Computed values

* Tl<sub>2</sub>YBiS<sub>4</sub> (Cmmm, #65), P2/m ordering, 62% unlike pairs: DFT-HSE06 theoretical band gap 0.00 eV
* CsTlF<sub>3</sub> (Fm-3m, #225): DFT-HSE06 theoretical band gap 3.33 eV
* β-CsCoO<sub>2</sub>: DFT-HSE06 theoretical band gap 3.00 eV
* NaTl2UCl6 (C2/m): r2SCAN+U theoretical band gap 1.51 eV
* V<sub>4</sub>CN<sub>3</sub> (P2/m, #10): DFT-PBEsol theoretical band gap 0.00 eV
* C54 RuAl<sub>2</sub>, -1% (001) biaxial strain: HSE12 theoretical band gap 0.74 eV; vs expt.: unstrained RuAl2 (Fddd): band gap = 0.3 eV (polycrystal, 95% dense, Arrhenius fit of resistivity above 500 K)
* Sr<sub>3</sub>AuIn<sub>3</sub>Ge<sub>2</sub> (P-62m, #189): DFT-r2SCAN theoretical band gap 0.00 eV
* In<sub>3</sub>Se (Imm2, #44): HSEsol theoretical band gap 0.00 eV
* HfW2O8 (P-3m1): HSE06+D3(BJ) theoretical band gap 5.11 eV
* MnNbVSe<sub>4</sub> (Cm, #8): DFT-HSE06 theoretical band gap 0.54 eV
* Nd<sub>2</sub>GeI<sub>2</sub> (P-3m1, #164): HSE06+D3 (remark: 4f levels left out) theoretical band gap 0.28 eV
* BeZnS2 (Cm): DFT-PBEsol theoretical band gap 2.68 eV